Simulation summary

[r2SCAN+rVV10] Ti(IO3)4 in P-1: vib. entropy (50 K) = 44 J/(mol K), vib. entropy (100 K) = 124 J/(mol K), vib. entropy (200 K) = 270 J/(mol K), vib. entropy (298 K) = 389 J/(mol K), vib. entropy (600 K) = 641 J/(mol K), vib. entropy (1000 K) = 847 J/(mol K)
[r2SCAN+rVV10] Bi3In3Se8 in R-3m: vib. entropy (50 K) = 146 J/(mol K), vib. entropy (100 K) = 312 J/(mol K), vib. entropy (200 K) = 529 J/(mol K), vib. entropy (298 K) = 664 J/(mol K), vib. entropy (600 K) = 906 J/(mol K), vib. entropy (1000 K) = 1084 J/(mol K)
[r2SCAN meta-GGA] Sc3TaAl8 in R3m: hull distance = 31 meV/atom, cohesion energy = 4.52 eV atom⁻¹, total DOS at the Fermi energy = 0.37 per eV per atom, γ_bare = 10.4 mJ/(mol K²), crystallographic density D_x = 4.27 g/cc, formation energy with SOC = -0.455 eV atom⁻¹
[DFT (PBEsol)] In2Sc6CN in Fm-3m, no. 225: directionally averaged linear coefficient of thermal expansion (CTE) at 300 K = 8.118 ppm/K, heat-capacity-weighted average of the mode Grüneisen parameters at 300 K = 1.306, Cp (300 K) = 221.4 J/(mol K), third-law entropy at 298.15 K = 256.8 J/(mol K)
[r2SCAN meta-GGA] YBaF5 in C2/c, no. 15: vib. entropy (50 K) = 14.7 J/(mol K), vib. entropy (100 K) = 52.5 J/(mol K), vib. entropy (200 K) = 129.5 J/(mol K), vib. entropy (298 K) = 187.6 J/(mol K), vib. entropy (600 K) = 302.4 J/(mol K), vib. entropy (1000 K) = 389.9 J/(mol K)
[r2SCAN meta-GGA] PuAg3Li2O6 in C2/m, no. 12: vib. entropy (50 K) = 36 J/(mol K), vib. entropy (100 K) = 97 J/(mol K), vib. entropy (200 K) = 209 J/(mol K), vib. entropy (298 K) = 299 J/(mol K), vib. entropy (600 K) = 486 J/(mol K), vib. entropy (1000 K) = 634 J/(mol K)
[r2SCAN meta-GGA] In2SrP2 in R-3m, no. 166: lowest Γ-point phonon frequency excluding acoustic modes (imaginary reported as negative) = 63.24 cm⁻¹, directionally averaged linear coefficient of thermal expansion (CTE) at 300 K = 10.12 ppm/K, linear thermal expansion coefficient perpendicular to the c axis at 300 K = 9.628 ppm/K, linear thermal expansivity along c at 300 K = 11.11 ppm/K, heat-capacity-weighted average of the mode Grüneisen parameters at 300 K = 1.178, Cp (300 K) = 117.85 J/(mol K)
[r2SCAN meta-GGA] Ta2Cr4Zn3C3 in C2/c: hull distance = 68 meV/atom, cohesion energy = 4.97 eV atom⁻¹, total DOS at the Fermi energy = 0.24 per eV per atom, γ_bare = 6.7 mJ/(mol K²), crystallographic density D_x = 9.35 g/cc, formation energy with SOC = -0.205 eV atom⁻¹
[a learned potential, harmonic, at constant volume, without any electrons' part, on a structure that the potential relaxed and DFT didn't] Sr2Nb2O7 in Ima2: constant-volume heat capacity C_V at 298 K (MLIP, harmonic approximation) = 214 J/(mol K) [lab value: Sr2Nb2O7 (Cmc21): heat capacity 216.6 J/(mol K) (298.15 K)]
[r2SCAN meta-GGA] ScZn11Ge in C2/m: hull distance = 85 meV/atom, cohesion energy = 1.93 eV atom⁻¹, total DOS at the Fermi energy = 0.25 per eV per atom, γ_bare = 7.8 mJ/(mol K²), crystallographic density D_x = 7.05 g/cc
[r2SCAN meta-GGA] Ga2Ag2Sc in R-3m, no. 166: hull distance = 132 meV/atom, cohesion energy = 3.33 eV atom⁻¹, total DOS at the Fermi energy = 0.31 per eV per atom, γ_bare = 3.60 mJ/(mol K²), crystallographic density D_x = 7.49 g/cc
[r2SCAN meta-GGA] rock-salt yttrium monophosphide (YP) in Fm-3m, no. 225: vib. entropy (50 K) = 3.2 J/(mol K), vib. entropy (100 K) = 15.0 J/(mol K), vib. entropy (200 K) = 39.0 J/(mol K), vib. entropy (298 K) = 56.4 J/(mol K), vib. entropy (600 K) = 89.6 J/(mol K), vib. entropy (1000 K) = 114.8 J/(mol K)
[r2SCAN meta-GGA] zinc(II) oxide (ZnO) in P3m1, no. 156: vib. entropy (50 K) = 3.4 J/(mol K), vib. entropy (100 K) = 12.4 J/(mol K), vib. entropy (200 K) = 29.6 J/(mol K), vib. entropy (298 K) = 44.0 J/(mol K), vib. entropy (600 K) = 74.8 J/(mol K), vib. entropy (1000 K) = 99.4 J/(mol K) [lab value: ZnO (wurtzite, P63mc): standard entropy 43.9 J/(mol K)]
[PBEsol+DMFT] GaTiB in P-6m2, no. 187, -1% biaxial strain in the (0001) plane: Sommerfeld constant = 0.768 mJ/(mol K²)
[PBEsol+DMFT] Ga4Mn in Im-3m, no. 229, +4.5% shear strain between [110] and [001] (remark: not the ground state): Sommerfeld constant = 18.600 mJ/(mol K²) [lab value: Ga4Mn (Im-3m): Sommerfeld coefficient 9.15 mJ/(mol K²) (at low temperatures, by relaxation calorimetry, on several crystals glued together)]
[r2SCAN meta-GGA] LaMg2Ag4 in I4/mmm: hull distance = 0.0 meV/atom, cohesion energy = 2.96 eV atom⁻¹, total DOS at the Fermi energy = 0.55 per eV per atom, γ_bare = 9.03 mJ/(mol K²), crystallographic density D_x = 7.05 g/cc
[r2SCAN+rVV10] Ac2SeCl2 in R-3m, no. 166: hull distance = 120 meV/atom, cohesion energy = 4.93 eV atom⁻¹, total DOS at the Fermi energy = 0.37 per eV per atom, γ_bare = 4.40 mJ/(mol K²), crystallographic density D_x = 6.39 g/cc, formation energy with SOC = -2.315 eV atom⁻¹
[r2SCAN meta-GGA] CuNi2La6 in Immm, no. 71: hull distance = 29 meV/atom, cohesion energy = 4.24 eV atom⁻¹, total DOS at the Fermi energy = 0.91 per eV per atom, γ_bare = 19.26 mJ/(mol K²), crystallographic density D_x = 6.69 g/cc
[r2SCAN meta-GGA] GaAg3Pd6 in P21/m, no. 11: hull distance = 16 meV/atom, cohesion energy = 3.84 eV atom⁻¹, total DOS at the Fermi energy = 0.44 per eV per atom, γ_bare = 10.4 mJ/(mol K²), crystallographic density D_x = 11.03 g/cc
[PBEsol+DMFT] WTaTi(11-20) surface in P3m1, no. 156, 4.5 Å film: Sommerfeld constant = 13.242 mJ/(mol K²)
[r2SCAN+rVV10] amorphous silicon zirconium oxynitride (Zr/(Si+Zr) = 0.05, N/(N+O) = 0.23) (remark: a learned potential made the glass): S_vib(300 K) = 1.56 k_B per atom, energy of zero-point motion = 105 meV/atom
[PBEsol+DMFT] iron chromium sulfide (FeCr2S4) in C2/m, no. 12, (010) surface plane, 7.8 Å film: Sommerfeld constant = 40.670 mJ/(mol K²)
[r2SCAN+rVV10] Cm2SiAt2 in P-3m1, no. 164: hull distance = 0.0 meV/atom, total DOS at the Fermi energy = 0.11 per eV per atom, γ_bare = 0.32 ×10⁻⁴ k_B/K per atom, crystallographic density D_x = 8.92 g/cc, total magnetization = 14 μB per formula unit, formation energy with SOC = -0.940 eV atom⁻¹
[PBEsol+DMFT] D022 Pt3V in I4/mmm, no. 139, -2.4% biaxial strain in the (001) plane: Sommerfeld constant = 16.024 mJ/(mol K²)